{"compound": "KSi", "space_group": "I41/acd", "method": "r2SCAN", "heat capacity C_v at 50 K [J/(mol K)]": 19.4, "heat capacity C_v at 100 K [J/(mol K)]": 33.2, "heat capacity C_v at 200 K [J/(mol K)]": 43.0, "heat capacity C_v at 298 K [J/(mol K)]": 46.2, "heat capacity C_v at 600 K [J/(mol K)]": 49.0, "heat capacity C_v at 1000 K [J/(mol K)]": 49.6}
{"compound": "cubic Gd4 Mg1 Rh1", "space_group": "No. 216", "method": "r2SCAN", "E_hull [meV/atom]": 0.0, "cohesive energy E_c [eV atom⁻¹]": 4.24, "density of states at the Fermi level [per eV per atom]": 0.65, "γ_band [mJ/(mol K²)]": 9.12, "density ρ [g/cc]": 7.55}
{"compound": "tetragonal Al1 Cu2 Pd1", "space_group": "No. 123", "method": "r2SCAN", "frequency of the lowest Γ-point optical mode (negative values denote imaginary frequencies) [cm^-1]": 141.7, "orientation-averaged linear thermal expansion coefficient α_L(300 K) [10⁻⁶/K]": 13.13, "heat-capacity-weighted average of the mode Grüneisen parameters at 300 K": 2.135, "isobaric heat capacity C_p at T = 300 K [J/(mol K)]": 96.60, "standard entropy at 298.15 K [J/(mol K)]": 127.60}
{"compound": "Ba2RhIrN2", "space_group": "Pmmm", "method": "r2SCAN", "E_hull [meV/atom]": 61, "cohesive energy E_c [eV atom⁻¹]": 4.99, "density of states at the Fermi level [per eV per atom]": 0.35, "γ_band [mJ/(mol K²)]": 4.92, "density ρ [g/cc]": 8.01, "ΔE_f with SOC [eV atom⁻¹]": -0.615}
{"compound": "ScMgPtZn", "space_group": "F-43m", "method": "r2SCAN", "E_hull [meV/atom]": 32, "cohesive energy E_c [eV atom⁻¹]": 3.98, "density of states at the Fermi level [per eV per atom]": 0.48, "γ_band [mJ/(mol K²)]": 4.48, "density ρ [g/cc]": 8.08, "ΔE_f with SOC [eV atom⁻¹]": -0.747}
{"compound": "VAu", "space_group": "P4/nmm", "system": "at 16 GPa", "method": "PBEsol+DMFT", "Sommerfeld coefficient γ [mJ/(mol K²)]": 13.444}
{"compound": "cubic Si1 Ti3", "space_group": "No. 223", "method": "PBEsol+DMFT", "Sommerfeld coefficient γ [mJ/(mol K²)]": 16.796}
{"compound": "L12 YPt3", "space_group": "Pm-3m", "method": "r2SCAN", "E_hull [meV/atom]": 0.0, "cohesive energy E_c [eV atom⁻¹]": 6.35, "density of states at the Fermi level [per eV per atom]": 0.72, "γ_band [mJ/(mol K²)]": 6.76, "density ρ [g/cc]": 16.28, "ΔE_f with SOC [eV atom⁻¹]": -1.010, "experiment": "formation enthalpy = -347.6 kJ/mol, or -0.9007 eV/atom (direct synthesis calorimetry)"}
{"compound": "ikunolite (Bi4S3)", "space_group": "R-3m", "method": "r2SCAN+rVV10", "E_hull [meV/atom]": 42, "cohesive energy E_c [eV atom⁻¹]": 3.06, "density of states at the Fermi level [per eV per atom]": 0.12, "γ_band [mJ/(mol K²)]": 2.03, "density ρ [g/cc]": 7.76, "ΔE_f with SOC [eV atom⁻¹]": -0.224, "experiment": "density = 7.97 g/cm³ (ikunolite, natural mineral, about 8% of S replaced by Se, X-ray cell)"}
{"compound": "Ba2Au5In3", "space_group": "P-4m2", "method": "r2SCAN", "E_hull [meV/atom]": 87, "cohesive energy E_c [eV atom⁻¹]": 3.40, "density of states at the Fermi level [per eV per atom]": 0.34, "γ_band [mJ/(mol K²)]": 8.0, "density ρ [g/cc]": 10.18, "ΔE_f with SOC [eV atom⁻¹]": -0.562}
{"compound": "D023 MnPd₃", "method": "r2SCAN", "S_vib(50 K) [J/(mol K)]": 13.2, "S_vib(100 K) [J/(mol K)]": 48.4, "S_vib(200 K) [J/(mol K)]": 104.8, "S_vib(298 K) [J/(mol K)]": 142.0, "S_vib(600 K) [J/(mol K)]": 210.4, "S_vib(1000 K) [J/(mol K)]": 260.8}
{"compound": "trigonal O1 Ti6", "space_group": "No. 163", "system": "+2.4% (10-10) biaxial strain", "method": "PBEsol+DMFT", "Sommerfeld coefficient γ [mJ/(mol K²)]": 9.681}
{"compound": "FeZn3", "space_group": "P63/mmc", "method": "a learned potential, harmonic, at constant volume, without any electrons' part, on a structure that the potential relaxed and DFT didn't", "harmonic heat capacity at 298 K by a learned potential [J/(mol K)]": 94.8}
{"compound": "monoclinic B8 Fe1 Mn1", "space_group": "No. 10", "method": "PBEsol+DMFT", "Sommerfeld coefficient γ [mJ/(mol K²)]": 15.56}
{"compound": "tetragonal Au4 Ca1 Pd2 (101)", "space_group": "No. 139", "system": "film thickness 8.4 Å", "method": "PBEsol+DMFT", "Sommerfeld coefficient γ [mJ/(mol K²)]": 4.431}
{"compound": "monoclinic Nb2 S5 Se3 V2", "space_group": "No. 6", "method": "PBEsol+DMFT", "Sommerfeld coefficient γ [mJ/(mol K²)]": 34.21}